Computed values

Crystal  Symmetry  Case  Method  Remark  Result  observed
B2 YbRh  -  -  r²SCAN  metallic, and in good metals electrons carry most of the heat  Pugh ratio (K/G) 2.60; longitudinal acoustic velocity 3.69 km/s; shear-wave speed c$_{s}$ 1.86 km/s; mean acoustic wave velocity 2.09 km/s; T$_{D}$ 233 K; κ$_{min}$ 0.58 W m⁻¹ K⁻¹  -
BiSiTe3  R-3  Br on Te's site  DD-RSH-CAM  further charges may be stable  (+/−) transition level above the valence band 1.07 eV; (+/−) transition level below the conduction band 0.16 eV  -
γ2-AuZn$_{3}$  -  -  G0W0@r²SCAN  -  τ$_{e}$ at 2 eV (G₀W₀) 18.5 fs; G0W0 electron inelastic mean free path at 2 eV 13.5 nm; G0W0 electron inelastic mean free path at 5 eV 3.06 nm; G0W0 hole lifetime at 2 eV 12.3 fs; G0W0 hole inelastic mean free path at 2 eV 7.9 nm  -
RbLiH$_{2}$Br$_{4}$  I222  -  PBEsol+D3  -  ΔE$_{f}$ -1.33 eV atom⁻¹  -
Tl$_{2}$ZnF$_{4}$  I4/mmm  (100) slab, 6.2 Å thick film  HISS  -  CBM depth below vacuum 2.72 eV  -
CsH$_{2}$F$_{3}$  P2$_{1}$2$_{1}$2$_{1}$  -  r²SCAN shifted to the HSE06 gap  -  zero-frequency electronic refractive index 1.40; high-frequency dielectric constant ε$_{∞}$ 1.95; n(589 nm) 1.40; static electronic birefringence 0.004; Δn at 589 nm 0.004; Abbe coefficient 100  -
AgS$_{3}$Br  P$\bar{1}$  -  r²SCAN+rVV10  -  principal component of the electric field gradient at the silver site 1.27 ×10²¹ V/m²; asymmetry parameter η of the Ag EFG tensor 0.26; principal component of the electric field gradient at the bromine site 6.83 ×10²¹ V/m²; asymmetry parameter η of the Br EFG tensor 0.96; size of the Br NMR quadrupolar coupling C$_{Q}$ 51.0 MHz; max. NQR freq. (Br) 29.1 MHz  -
MnCr$_{4}$Te$_{8}$  R$\bar{3}$m  -  HSE  -  computed bandgap 0.00 eV  -
ZrO$_{2}$  -  Sb$_{i}$ migration, monoclinic, charge state +5  r²SCAN  r2SCAN's barrier changed by -0.31 eV from the smaller supercell to the larger, so it may not be converged in the cell's size; this method missed its lab check  E$_{m}$ along [1 0 1] 2.33 eV  -
LaSc2Se4  Cmcm  -  r²SCAN  -  nearest-neighbour bond length d(Sc–Se) 2.68 Å; nearest-neighbour bond length d(La–Se) 2.99 Å  -
LaRhIr$_{2}$  R$\bar{3}$m  -  r²SCAN  -  occupation n_5d per Ir atom 7.9; centre of gravity of the occupied Ir 5d states with respect to the Fermi energy -2.89 eV  -
LaSnBi2  P4/mmm  -  r²SCAN+rVV10  metallic, and in good metals electrons carry most of the heat  Pugh ratio (K/G) 4.03; longitudinal acoustic velocity 2.86 km/s; shear-wave speed c$_{s}$ 1.24 km/s; mean acoustic wave velocity 1.40 km/s; T$_{D}$ 134 K; κ$_{min}$ 0.31 W m⁻¹ K⁻¹  -
largely disordered Lu$_{3}$Ru on HfO$_{2}$, interfacial oxygen 7 nm⁻²  -  -  r²SCAN  a learned potential made the glass; this method failed its lab check  effective work function of the metal on the dielectric 3.396 eV  -
Sc$_{3}$RhCu  Cmcm  -  r²SCAN  -  computed bandgap 0.00 eV  -
GaTe  R-3m  +0.75% uniaxial strain along [11-20]  HSE06+D3(BJ)  -  atomic volume 29.0 Å³ per atom  unstrained GaTe (C2/m): volume = 29.94 Å³/atom (diffraction)
SiS2-type BeCl$_{2}$  -  -  r²SCAN+rVV10 and r²SCAN  -  Froehlich coupling parameter of the electron polaron 1.06; electron-polaron binding energy E$_{b}$ 83 meV; polaron mass for electrons 0.75 m_e; α$_{h}$ 2.61; stabilisation energy of the hole polaron 209 meV; polaronic hole mass 7.1 m_e  -
RhPt$_{8}$Al$_{2}$  C2/m  -  r²SCAN  -  optical dielectric constant (real part, 633 nm) -13; ε″(633 nm) 24  -
YPd$_{5}$Al$_{2}$  I4/mmm  dilute Sn solute  r²SCAN  it replaces Y; with a chemical potential of -2.23 eV for the replaced atom  solution enthalpy referenced to the pure solute element -0.31 eV  -
La2Ir3InGa4  P-4m2  -  r²SCAN  metallic, and in good metals electrons carry most of the heat  Pugh ratio (K/G) 5.00; longitudinal acoustic velocity 3.86 km/s; shear-wave speed c$_{s}$ 1.53 km/s; mean acoustic wave velocity 1.74 km/s; T$_{D}$ 191 K; κ$_{min}$ 0.53 W m⁻¹ K⁻¹  -
P63/mmc MgMoN2(10-12) on F-43m InP(100)  -  -  r²SCAN+rVV10 with HSE06 band edges  -  valence band lineup (MgMoN$_{2}$ measured from InP) 0.501 eV; conduction band lineup (MgMoN$_{2}$ measured from InP) 0.398 eV  -
Pd$_{2}$Ag$_{2}$Al  I4/mmm  -  r²SCAN  -  imaginary part of the dielectric constant due to interband transitions at 3 eV 6.4; imaginary part of the dielectric constant due to interband transitions at 5 eV 5.4  -
Ba$_{3}$Ga$_{2}$Sn$_{4}$  C2/m  -  r²SCAN  -  unscreened Drude plasma frequency ħω_p 2.98 eV; minimum unscreened plasma energy over polarizations 2.65 eV; lowest plasmon frequency 10.81 eV; solar absorptivity of the opaque material 57 %; T$_{lum}$ (film thickness 10 nm) 27 %; spectral extent of optical hyperbolicity 0.00 eV  -
Ti$_{4}$V$_{2}$Al$_{3}$N$_{3}$  C2/c  -  r²SCAN  -  nearest-neighbour bond length d(V–N) 2.02 Å; nearest-neighbour bond length d(Ti–N) 2.06 Å; nearest-neighbour bond length d(V–Al) 2.75 Å  -
PbPtPuO$_{6}$  P$\bar{3}$1c  -  r²SCAN shifted to the HSE06 gap + spin-orbit coupling  -  energy at which direct absorption first reaches 1 per micrometre 2.83 eV; computed absorption onset relative to the band gap 0.04 eV; energy at which direct absorption first reaches 10 per micrometre 3.52 eV; direct optical absorption coefficient α at λ = 589 nm 0.00 per μm; ideal PCE at 0.5 μm absorber thickness (direct transitions only) 5.6 %  -
Ti$_{2}$WMoS$_{2}$Se$_{6}$  Pmm2  -2% (010) biaxial strain  PBEsol+DMFT  -  largest screened d-shell local moment in the paramagnetic phase 0.188 Bohr magnetons; instantaneous d-shell moment (maximum over sites) 1.754 Bohr magnetons; quasiparticle mass enhancement factor m*/m$_{b}$ 1.075  -
MgRuCuGa  F-43m  -  r²SCAN  -  DOS(E$_{F}$) 0.41 per eV per atom  -
CAuClSe  Cmcm  -0.5% (010) biaxial strain  TASK  -  harmonic mean of the directional hole effective masses 1.299 m_e  -
Sc$_{4}$Ni$_{2}$IrZn  R$\bar{3}$m  -  r²SCAN  -  single-crystal elastic constant C11 188 GPa; single-crystal elastic constant C12 86.2 GPa; single-crystal elastic constant C13 79.7 GPa; single-crystal elastic constant C33 186 GPa; single-crystal elastic constant C44 52.6 GPa; single-crystal elastic constant C14 -3.1 GPa  -
AuSn/BAs(110) interface  -  -  r²SCAN  -  interfacial energy per unit area (γ$_{int}$) 1.12 J m-2  -
a-Zr–Ti–Ta–O (22 at.% Zr, 8.2 at.% Ti, 2.6 at.% Ta and 67.1 at.% O)  -  -  r²SCAN+rVV10  a learned potential made the glass  electronic dielectric constant 5.00; static dielectric constant 24.5  -
Li$_{2}$Ti$_{3}$VN$_{6}$  C2/m  double counting: following, kelvin: 600  PBEsol+DMFT at 600 K  -  relative DMFT spectral weight of the magnetic ions at the poorer gap edge (taken as 0 for no gap or a gap set by a wide band) 0.00 %  -
Nb3VS8  R-3m  -  r²SCAN+rVV10  -  ΔE$_{f}$ -1.15 eV atom⁻¹  -